Simulation summary

r2SCAN meta-GGA run on potassium iridium oxide (KIr4O8) [I4/m] finished: modulus of elasticity in shear = 37.4 GPa, elastic modulus = 104 GPa, Poisson's ratio = 0.38, crystal density = 9.80 g/cm3, hydrostatic bulk modulus = 142 GPa, universal anisotropy index A^U = 14
r2SCAN+rVV10 run on Ge3SbTe6 [P2_1/m] finished: modulus of elasticity in shear = 14 GPa, elastic modulus = 35 GPa
r2SCAN meta-GGA run on LaMgZn2Ga2 intermetallic [P-3m1] finished: modulus of elasticity in shear = 45.9 GPa, elastic modulus = 113 GPa, Poisson's ratio = 0.23, crystal density = 6.03 g/cm3, hydrostatic bulk modulus = 69.3 GPa, universal anisotropy index A^U = 0.35
r2SCAN+U run on NiP2O7 [P2_1] finished: modulus of elasticity in shear = 54.8 GPa, elastic modulus = 136 GPa, Poisson's ratio = 0.24, crystal density = 3.41 g/cm3, hydrostatic bulk modulus = 82.9 GPa, universal anisotropy index A^U = 1.3
r2SCAN meta-GGA run on molybdenum sulfide (Mo3S4) [P-1] finished: modulus of elasticity in shear = 83.4 GPa, elastic modulus = 205 GPa, Poisson's ratio = 0.23, crystal density = 6.07 g/cm3, hydrostatic bulk modulus = 125 GPa, universal anisotropy index A^U = 0.33; vs lab value: Mo3S4 (R-3): density 5.2 g/cm³ (X-ray density from lattice parameters)
r2SCAN meta-GGA run on hafnium titanium nitride (Hf2TiN2) [Immm] finished: modulus of elasticity in shear = 79 GPa, elastic modulus = 211 GPa
r2SCAN+rVV10 run on CsSmGeS4 [P2_12_12_1] finished: modulus of elasticity in shear = 13.8 GPa, elastic modulus = 35.1 GPa, Poisson's ratio = 0.28, crystal density = 4.15 g/cm3, hydrostatic bulk modulus = 25.7 GPa, universal anisotropy index A^U = 1.1; vs lab value: density 4.12 g/cm³ (orthorhombic, calculated from X-ray cell)
r2SCAN meta-GGA run on full-Heusler Ru2VGe finished: modulus of elasticity in shear = 120 GPa, elastic modulus = 311 GPa, Poisson's ratio = 0.30, crystal density = 10.1 g/cm3, hydrostatic bulk modulus = 258 GPa, universal anisotropy index A^U = 0.00
r2SCAN meta-GGA run on Gd2AsO5 [P-1] finished: modulus of elasticity in shear = 41 GPa, elastic modulus = 104 GPa
r2SCAN meta-GGA run on lanthanum copper germanide (La2CuGe3) [Fmmm] finished: modulus of elasticity in shear = 58.0 GPa, elastic modulus = 141 GPa, Poisson's ratio = 0.22, crystal density = 6.85 g/cm3, hydrostatic bulk modulus = 82.3 GPa, universal anisotropy index A^U = 0.11
r2SCAN meta-GGA run on TaAl intermetallic [Cmmm] finished: modulus of elasticity in shear = 71 GPa, elastic modulus = 186 GPa
r2SCAN meta-GGA run on Ba3Pd2Sn4 intermetallic [C2/m] finished: modulus of elasticity in shear = 19.8 GPa, elastic modulus = 51.4 GPa, Poisson's ratio = 0.30, crystal density = 6.26 g/cm3, hydrostatic bulk modulus = 38.8 GPa, universal anisotropy index A^U = 0.46
r2SCAN meta-GGA run on LaMnFeGaGe [Imm2] finished: modulus of elasticity in shear = 53 GPa, elastic modulus = 130 GPa
r2SCAN meta-GGA run on yttrium palladium antimonide (Y5Pd2Sb) [I4/mcm] finished: modulus of elasticity in shear = 23.6 GPa, elastic modulus = 63.7 GPa, Poisson's ratio = 0.35, crystal density = 6.29 g/cm3, hydrostatic bulk modulus = 70.2 GPa, universal anisotropy index A^U = 1.3
r2SCAN+rVV10 run on Cu2Al2Te3Se [C2] finished: modulus of elasticity in shear = 28.0 GPa, elastic modulus = 73.0 GPa, Poisson's ratio = 0.30, crystal density = 5.23 g/cm3, hydrostatic bulk modulus = 62.1 GPa, universal anisotropy index A^U = 0.73
r2SCAN meta-GGA run on CrNi4Zn3 [P4/mmm] finished: modulus of elasticity in shear = 73.2 GPa, elastic modulus = 191 GPa, Poisson's ratio = 0.31, crystal density = 8.63 g/cm3, hydrostatic bulk modulus = 164 GPa, universal anisotropy index A^U = 2.8
r2SCAN meta-GGA run on CaNiAl4 [Pmma] finished: modulus of elasticity in shear = 64.6 GPa, elastic modulus = 152 GPa, Poisson's ratio = 0.18, crystal density = 3.28 g/cm3, hydrostatic bulk modulus = 78.1 GPa, universal anisotropy index A^U = 0.26
r2SCAN meta-GGA run on lanthanum gold germanide (La2AuGe3) [Imm2] finished: modulus of elasticity in shear = 40 GPa
r2SCAN meta-GGA run on MgZr6Al [P4/mmm] finished: modulus of elasticity in shear = 51.0 GPa, elastic modulus = 129 GPa, Poisson's ratio = 0.26, crystal density = 5.72 g/cm3, hydrostatic bulk modulus = 91.2 GPa, universal anisotropy index A^U = 0.45
r2SCAN meta-GGA run on rhodium copper antimonide (Rh3Cu2Sb) [P-3m1] finished: modulus of elasticity in shear = 61.1 GPa, elastic modulus = 166 GPa, Poisson's ratio = 0.36, crystal density = 11 g/cm3, hydrostatic bulk modulus = 201 GPa, universal anisotropy index A^U = 3.2
r2SCAN meta-GGA run on Sr2Au2Sn intermetallic [Immm] finished: modulus of elasticity in shear = 22.6 GPa, elastic modulus = 59.3 GPa, Poisson's ratio = 0.31, crystal density = 8.32 g/cm3, hydrostatic bulk modulus = 52.3 GPa, universal anisotropy index A^U = 0.38
r2SCAN meta-GGA run on Hf2Ni2GaSb [I-42d] finished: modulus of elasticity in shear = 86.7 GPa, elastic modulus = 216 GPa, Poisson's ratio = 0.25, crystal density = 10.4 g/cm3, hydrostatic bulk modulus = 143 GPa, universal anisotropy index A^U = 0.00
r2SCAN meta-GGA run on Na3Ag2AuS3 [Cmcm] finished: modulus of elasticity in shear = 7 GPa, elastic modulus = 18 GPa
r2SCAN meta-GGA run on 211 MAX phase Ta2AlC finished: modulus of elasticity in shear = 129 GPa, elastic modulus = 321 GPa; vs lab value: shear modulus 121 GPa (211 MAX phase), Young's modulus 292 GPa (polycrystal, experiment)